Compound, Space group, Case, Functional, Remark, Result, expt.
φ-AgIn2, I4/mcm, "Ca substituting for In, 1 in 16", PET-OMAD-S (machine-learned potential), -, substitutional energy -1.2 eV, -
AgPtTeO6, C2/c, -, hybrid DFT (HSE06), -, clamped-ion dielectric permittivity ε(∞) 6.88; refraction index 2.62; birefringence Δn 0.538; electronic zero-frequency reflectivity R(0) 0.201; electronic polarisability 17.9 Å³ per formula unit, -
rhombohedral nickel platinum oxide NiPtO3, "R-3, no. 148", -, r2SCAN+U, -, mean vibrational wavenumber of the Ni sublattice 220 cm-1; mean vibrational wavenumber of the Pt sublattice 205 cm-1; mean vibrational wavenumber of the O sublattice 502 cm-1, -
monoclinic hafnium niobium silicide Hf2Nb2Si3, "C2/m, no. 12", -, PET-MAD-S 1.6 (machine-learned potential), -, mean atomic volume 18 Å³ per atom, -
Cs2BaI4, C2, -, "diffusion Monte Carlo on cohesion (with LDA's fixed nodes, against r2SCAN)", -, DMC correction to the cohesive energy 0.06 eV per atom, -
YHf2N2, Immm, (103) surface, DFT (r2SCAN), -, electron work function 3.1 eV, -
tetragonal LaTeF, "P4/nmm, no. 129", in the SmTeF lattice, DFT (PBEsol), doubtful: the gap is so narrow that the bands may be crossed or inverted, calculated minimum direct energy gap 0.081 eV, -
CdI2-type hafnium diselenide, -, pressurized to 2 GPa, r2SCAN0, -, calculated minimum direct energy gap 2.929 eV, "HfSe2 (1T, P-3m1) at ambient pressure: smallest direct gap = 2.02 eV (reflectivity)"
NiCuSb2, P-3m1, -, DFT (r2SCAN), -, percent change in lattice parameter a per 1% change in volume 0.30; % change in c per 1% change in cell volume 0.39, -
tetragonal Pt7GaGe2Bi2, "I4/mmm, no. 139", -, DFT (r2SCAN), -, unscreened Drude plasma energy 4.65 eV; lowest principal unscreened plasma frequency 2.97 eV; lowest plasmon energy 13.90 eV; solar absorptance αs (opaque) 35 %; T_lum (film thickness 10 nm) 16 %; bandwidth of hyperbolic dispersion 0.00 eV, -
tetragonal Na3PS4, P-421c, electrons, HSE06 + SOC, -, thermoelectric power (TEP) at 900 K with doping of 1e+18 per cubic centimetre -571 uV/K; thermoelectric power (TEP) at 900 K with doping of 1e+19 per cubic centimetre -374 uV/K; thermoelectric power (TEP) at 900 K with doping of 1e+20 per cubic centimetre -187 uV/K; thermoelectric power (TEP) at 900 K with doping of 1e+21 per cubic centimetre -66 uV/K, -
triclinic thallium copper technetium chloride TlCu2TcCl8, "P-1, no. 2", -, r2SCAN+U+rVV10, -, main component Vzz of the EFG tensor at Tc -7.44 ×10²¹ V/m²; EFG asymmetry parameter η at the Tc site 0.30; absolute value of eQV_zz/h at the technetium nucleus 23.2 MHz; position of the highest-frequency peak in the technetium NQR spectrum 3.84 MHz, -
tetragonal zirconium nickel phosphide ZrNi5P, "P4/mmm, no. 123", -, DFT (r2SCAN), -, σ_abs/V for a small spherical nanoparticle in water at λ = 400–700 nm 12 μm²/μm³; σ_abs/V for a small spherical nanoparticle in water at λ = 700–1350 nm 3.3 μm²/μm³, -
hexagonal MgGeS2, "P6_3mc, no. 186", -, DFT (LDA), -, electron effective mass m* 0.37 m_0, -
triclinic Ag3Ru(NH3)6(CN)6·2H2O, "P-1, no. 2", -, r2SCAN+rVV10 shifted to the HSE06 gap, -, n(589 nm) at 57° from the b axis 1.72; principal refractive index at 589 nm (29° from a) 1.74; 589 nm refractive index for polarization 36° off the c-axis 1.80, -
HP-Bi2O3, P31c, -, DFT (r2SCAN), -, NLO coefficient d_powder 9.24 pm/V; maximum second-order NLO coefficient d for co-polarized fundamental and SH waves 20.9 pm/V; Miller's delta 0.059 pm/V, -